Computed values

formula	symmetry	case	functional	remark	result	experimental value
orthorhombic AuAgRhY	Pmmm, #47	-	r²SCAN	-	absorption cross section per particle volume (C<sub>abs</sub>/V) for a small sphere immersed in water, 400 to 700 nm 12 μm²/μm³; absorption cross section per particle volume (C<sub>abs</sub>/V) for a small sphere immersed in water, 700 to 1350 nm 3.0 μm²/μm³	-
tetragonal Pt<sub>2</sub>Hf<sub>2</sub>Mg	P4/mbm, #127	-	r²SCAN	-	average QTAIM atomic volume of Mg 7.5 Å³; average QTAIM atomic volume of Hf 14.6 Å³; average QTAIM atomic volume of Pt 29.2 Å³	-
Ag2TiMoO6	R3	-	r2SCAN+U	-	ρ 6.47 g/cm^3; energy relative to competing phases 78 meV/atom	-
Pd4Ag3Sn	I4/mmm	-	r²SCAN	-	principal EFG component V<sub>zz</sub> at the Pd site 4.17 ×10²¹ V/m²; EFG asymmetry parameter η at the Pd site 0.48; magnitude of the Pd quadrupole coupling constant 66.5 MHz; Pd NQR frequency ν<sub>NQR</sub> (highest line) 19.2 MHz; principal EFG component V<sub>zz</sub> at the Sn site 2.91 ×10²¹ V/m²; EFG asymmetry parameter η at the Sn site 0.00	-
hexagonal AlCr<sub>2</sub>TiC<sub>2</sub>	P6<sub>3</sub>/mmc, #194	-	r²SCAN	-	shear modulus μ 136 GPa; elastic modulus 320 GPa	shear modulus = 133 GPa (ceramic), Young's modulus = 315 GPa (ceramic)
cubic TcMg<sub>6</sub>O<sub>8</sub>	Fm-3m, #225	-	r²SCAN	-	enthalpy of formation -2.69 eV per atom	-
amorphous SiYScO<sub>x</sub>N<sub>y</sub> (Si:Y:Sc = 57:30:13, O:N = 77:23)	-	-	a learned potential	-	mass density 3.599 g/cm^3; atom density 76.803 atoms/nm³; average cation coordination number 5.011	-
double perovskite Ba2ScTaO6	Fm-3m	Ti on Ta's site	r2SCAN with HSE06 band edges	-	trap level E<sub>t</sub> − E<sub>v</sub> (0/-) 0.77 eV; trap depth E<sub>c</sub> − E<sub>t</sub> (0/-) 3.89 eV; trap level E<sub>t</sub> − E<sub>v</sub> (-/2-) 4.55 eV; trap depth E<sub>c</sub> − E<sub>t</sub> (-/2-) 0.11 eV	-
monoclinic In<sub>5</sub>ScLa<sub>6</sub>	P2/m, #10	-	r²SCAN	-	enthalpy of formation -0.52 eV per atom	-
orthorhombic CuPdMg<sub>3</sub>	Cmcm, #63	compare: mixture	RPBE against the same mixture relaxed again	-	E<sub>RPBE</sub>(compound) − E<sub>RPBE</sub>(competing-phase mixture) 32 meV/atom	-
orthorhombic Rb<sub>3</sub>At<sub>2</sub>Br	Immm, #71	-	r2SCAN+rVV10	-	Rb–Br nearest-neighbor distance 3.46 Å; Rb–At nearest-neighbor distance 3.66 Å	-
rhombohedral Ga<sub>2</sub>ZnIrSc<sub>4</sub> (11-20)	R-3m, #166	Ga2ZnIrSc4 termination above Ga2ZnIrSc4	r²SCAN	-	E<sub>vac</sub> − E<sub>F</sub> 3.94 eV	-
trigonal AlScTeO<sub>6</sub>	P-31c, #163	F substitutional on O, in the growth that favours it most	r2SCAN with HSE06 band edges	further charges may be stable	defect formation energy with E<sub>F</sub> halfway between the VBM and CBM 0.86 eV	-
SrCa8Mg4	I4/mmm	-	r²SCAN	-	partial DOS of Sr 4d states at E<sub>F</sub> per eV and Sr atom 0.82; partial DOS of Ca 3d states at E<sub>F</sub> per eV and Ca atom 0.73	-
rhombohedral Li<sub>2</sub>SeI<sub>6</sub>	R-3, #148	sheet, 1 layer	rVV10	-	cleavage energy 0.30 J m⁻²	-
LiLa2FeO6	R-3	-	r²SCAN	not the ground state	lowest zone-center optical phonon frequency (negative if imaginary) 57.53 cm⁻¹	-
orthorhombic CH<sub>10</sub>AlFN<sub>2</sub>O<sub>6</sub>P<sub>2</sub>	Cmcm, #63	-	r2SCAN+rVV10	-	average QTAIM atomic volume of N 17.3 Å³; average QTAIM atomic volume of H 3.1 Å³; average QTAIM atomic volume of Al 3.1 Å³; average QTAIM atomic volume of C 12.8 Å³; average QTAIM atomic volume of P 3.4 Å³; average QTAIM atomic volume of O 16.8 Å³	-
tetragonal AlGa<sub>2</sub>PdY	I-4m2, #119	-	r²SCAN	-	electronic DOS at the Fermi energy 0.41 per eV per atom	-
AcTaO4	I41/a	-	r²SCAN	-	incompressibility 111 GPa	-
orthorhombic YCaC<sub>4</sub>	Cmmm, #65	+1% uniaxial strain along [001]	GGA-PBEsol	without LO-TO splitting	ω<sub>max</sub>(Γ) 1773 cm⁻¹	-
Mg3Pd2In2	R-3m	-	r²SCAN	metallic, and in good metals electrons carry most of the heat	bulk/shear modulus ratio 2.72; longitudinal sound velocity 4.23 km/s; transverse sound velocity 2.10 km/s; average sound velocity 2.36 km/s; Debye temperature θ<sub>D</sub> 262 K; lower limit of lattice thermal conductivity 0.65 W/(m·K)	-
hexagonal Ni<sub>4</sub>YB (10-11)	P6/mmm, #191	a half-occupied layer of Y termination above Ni	r²SCAN	-	azimuthally averaged tensile surface stress 1.7 N/m	-
ScFe6Sn6	P6/mmm	(0001) surface, ending in 2 Sn over Sn and, on the other side, ending in Sn over 3 Fe	r²SCAN	-	mean surface excess energy per unit area 1.00 J m⁻²; directionally averaged mean tensile surface stress f 2.6 N/m	-
orthorhombic ZnSrO<sub>2</sub>	Cmcm, #63	-	r2SCANh	-	calculated minimum direct band gap 3.565 eV	ZnSrO2 (Pnma): band gap = 3.95 eV (nanostructure, optical absorption edge)